When YCo4Sn6 (space group I-42m) is calculated with PBEsol+DMFT, the electronic specific heat coefficient is 21.84 mJ/(mol K²).

When V4NiRh4 (space group I4/mmm) is calculated with DFT (r2SCAN), the E above hull is 84 meV atom⁻¹, the cohesive energy Ec is 5.34 eV atom⁻¹, the DOS at EF is 1.00 per eV per atom, the unrenormalized Sommerfeld coefficient γ0 is 21.24 mJ/(mol K²) and the ρ is 9.44 g/cm3.

We ran PBEsol+DMFT on NbW3Co8 (space group P-4m2) and found that its electronic specific heat coefficient is 73.86 mJ/(mol K²).

When Ni2Al3 (space group I4/mmm) is calculated with PBEsol+DMFT, the electronic specific heat coefficient is 3.155 mJ/(mol K²).

We ran DFT (r2SCAN) on monoclinic aluminum niobate (AlNbO4) and found that its phonon entropy at 50 K is 3.0 J/(mol K), its phonon entropy at 100 K is 16.2 J/(mol K), its phonon entropy at 200 K is 54.6 J/(mol K), its phonon entropy at 298 K is 91.2 J/(mol K), its phonon entropy at 600 K is 176.4 J/(mol K) and its phonon entropy at 1000 K is 247.8 J/(mol K).

We ran DFT (r2SCAN) on Ag3AsO4 (silver arsenate) (space group R3c) and found that its phonon entropy at 50 K is 52.8 J/(mol K), its phonon entropy at 100 K is 111.2 J/(mol K), its phonon entropy at 200 K is 196.8 J/(mol K), its phonon entropy at 298 K is 258.4 J/(mol K), its phonon entropy at 600 K is 382.4 J/(mol K) and its phonon entropy at 1000 K is 480.8 J/(mol K). In experiments on Ag3AsO4 (P-43n), the standard entropy is 275.8 J/(mol K) (298 K).

When TiNi2Al5 (space group P2/m) is calculated with PBEsol+DMFT, the electronic specific heat coefficient is 11.616 mJ/(mol K²).

We ran r²SCAN+rVV10 on HfSiZrON glass (22.2 at.% Hf, 6.9 at.% Si, 5.5 at.% Zr, 57.5 at.% O and 7.8 at.% N) (remark: a learned potential made the glass) and found that its lattice vibrational entropy at 300 K is 2.26 k_B per atom and its zero-point energy is 75.2 meV atom⁻¹.

When Ba4GaBi4 (space group P42/nmc) is calculated with r²SCAN+rVV10, the E above hull is 39 meV atom⁻¹, the cohesive energy Ec is 3.43 eV atom⁻¹, the DOS at EF is 0.52 per eV per atom, the unrenormalized Sommerfeld coefficient γ0 is 11.07 mJ/(mol K²), the ρ is 6.53 g/cm3 and the heat of formation with spin-orbit effects included is -1.000 eV atom⁻¹.

When SrAu3Ga (space group I4mm) is calculated with DFT (r2SCAN), the E above hull is 17 meV atom⁻¹, the cohesive energy Ec is 3.58 eV atom⁻¹, the DOS at EF is 0.41 per eV per atom, the unrenormalized Sommerfeld coefficient γ0 is 4.85 mJ/(mol K²), the ρ is 11.15 g/cm3 and the heat of formation with spin-orbit effects included is -0.597 eV atom⁻¹.

We ran DFT (r2SCAN) on Cu3Sn (space group R-3m) and found that its E above hull is 89 meV atom⁻¹, its cohesive energy Ec is 3.65 eV atom⁻¹, its DOS at EF is 0.26 per eV per atom, its unrenormalized Sommerfeld coefficient γ0 is 2.44 mJ/(mol K²), its ρ is 8.86 g/cm3 and its heat of formation with spin-orbit effects included is 0.092 eV atom⁻¹. Measurements on Cu3Sn (phase not stated) find a density of 8.9 g/cm³ (298 K). Measurements on Cu3Sn (ε) find a formation enthalpy of -31 kJ/mol (298 K).

We ran r²SCAN+rVV10 on YAuSe2 (space group Pmn21) and found that its Cv(50 K) is 47.6 J/(mol K), its Cv(100 K) is 75.6 J/(mol K), its Cv(200 K) is 92.4 J/(mol K), its Cv(298 K) is 96.4 J/(mol K), its Cv(600 K) is 98.8 J/(mol K) and its Cv(1000 K) is 99.6 J/(mol K).

When Sr2Ni4GeSb3 (space group P-4m2) is calculated with DFT (r2SCAN), the E above hull is 57 meV atom⁻¹, the cohesive energy Ec is 3.93 eV atom⁻¹, the DOS at EF is 0.54 per eV per atom, the unrenormalized Sommerfeld coefficient γ0 is 12.8 mJ/(mol K²), the ρ is 7.13 g/cm3 and the heat of formation with spin-orbit effects included is -0.558 eV atom⁻¹.

When KBO2 (potassium metaborate) (space group R-3c) is calculated with DFT (r2SCAN), the phonon entropy at 50 K is 7.6 J/(mol K), the phonon entropy at 100 K is 26.4 J/(mol K), the phonon entropy at 200 K is 58.0 J/(mol K), the phonon entropy at 298 K is 81.6 J/(mol K), the phonon entropy at 600 K is 134.4 J/(mol K) and the phonon entropy at 1000 K is 179.6 J/(mol K). When KBO2 (R-3c) is measured, the standard entropy is 80 J/(mol K) (298.15 K, evaluated compilation).

We ran DFT (r2SCAN) on SrAg2P4O12 (space group P4/nbm) and found that its Cv(50 K) is 76 J/(mol K), its Cv(100 K) is 154 J/(mol K), its Cv(200 K) is 255 J/(mol K), its Cv(298 K) is 317 J/(mol K), its Cv(600 K) is 410 J/(mol K) and its Cv(1000 K) is 446 J/(mol K).

When C11b FeAl2 is calculated with PET-OMAD-S (machine-learned potential), the lowest optical phonon frequency at Γ (imaginary shown as negative) is 258.9 1/cm, the mean linear expansion coefficient α at 300 K is 11.21 10⁻⁶/K, the linear thermal expansivity normal to the c-axis at 300 K is 13.65 10⁻⁶/K, the c-axis coefficient of thermal expansion (CTE) at 300 K is 6.343 10⁻⁶/K, the Gruneisen gamma at 300 K is 1.738 and the Cp at 300 K is 65.10 J/(mol K). In the lab, FeAl2 (phase not stated) shows a linear thermal expansion coefficient of 11.2 10⁻⁶/K (293 K).

When Nb7Cr (space group I4/mmm) is calculated with PBEsol+DMFT, the electronic specific heat coefficient is 29.128 mJ/(mol K²).

We ran DFT (r2SCAN) on Ag2MgSnS4 (space group P-42m) and found that its phonon entropy at 50 K is 55.2 J/(mol K), its phonon entropy at 100 K is 117.6 J/(mol K), its phonon entropy at 200 K is 216.0 J/(mol K), its phonon entropy at 298 K is 286.4 J/(mol K), its phonon entropy at 600 K is 419.2 J/(mol K) and its phonon entropy at 1000 K is 519.2 J/(mol K).

When Sc3Zr13 (space group Amm2) is calculated with DFT (r2SCAN), the E above hull is 85 meV atom⁻¹, the cohesive energy Ec is 5.31 eV atom⁻¹, the DOS at EF is 1.50 per eV per atom, the unrenormalized Sommerfeld coefficient γ0 is 56.8 mJ/(mol K²) and the ρ is 5.84 g/cm3.

We ran PBEsol+DMFT on a (100) slab of YTi2Ga2 (space group I4/mmm) (6.0 Å thick layer) and found that its electronic specific heat coefficient is 31.965 mJ/(mol K²).

We ran DFT (r2SCAN) on Sc3AuAl3Sn2 (space group P-62m) and found that its E above hull is 59 meV atom⁻¹, its cohesive energy Ec is 4.24 eV atom⁻¹, its DOS at EF is 0.67 per eV per atom, its unrenormalized Sommerfeld coefficient γ0 is 14.22 mJ/(mol K²), its ρ is 5.99 g/cm3 and its heat of formation with spin-orbit effects included is -0.605 eV atom⁻¹.

We ran r²SCAN+U+rVV10 on Cs3Cr2Br9 (space group P63/mmc) and found that its phonon entropy at 50 K is 132 J/(mol K), its phonon entropy at 100 K is 294 J/(mol K), its phonon entropy at 200 K is 504 J/(mol K), its phonon entropy at 298 K is 637 J/(mol K), its phonon entropy at 600 K is 876 J/(mol K) and its phonon entropy at 1000 K is 1054 J/(mol K).

When Ca2Cr2O5 (space group Ima2) is calculated with r²SCAN+U, the Cv(50 K) is 20.7 J/(mol K), the Cv(100 K) is 70.2 J/(mol K), the Cv(200 K) is 141.3 J/(mol K), the Cv(298 K) is 175.5 J/(mol K), the Cv(600 K) is 209.7 J/(mol K) and the Cv(1000 K) is 218.7 J/(mol K).

We ran DFT (r2SCAN) on Sr2PdIn2Sn4 (space group I4/mmm) and found that its E above hull is 108 meV atom⁻¹, its cohesive energy Ec is 3.29 eV atom⁻¹, its DOS at EF is 0.40 per eV per atom, its unrenormalized Sommerfeld coefficient γ0 is 8.55 mJ/(mol K²), its ρ is 6.67 g/cm3 and its heat of formation with spin-orbit effects included is -0.458 eV atom⁻¹.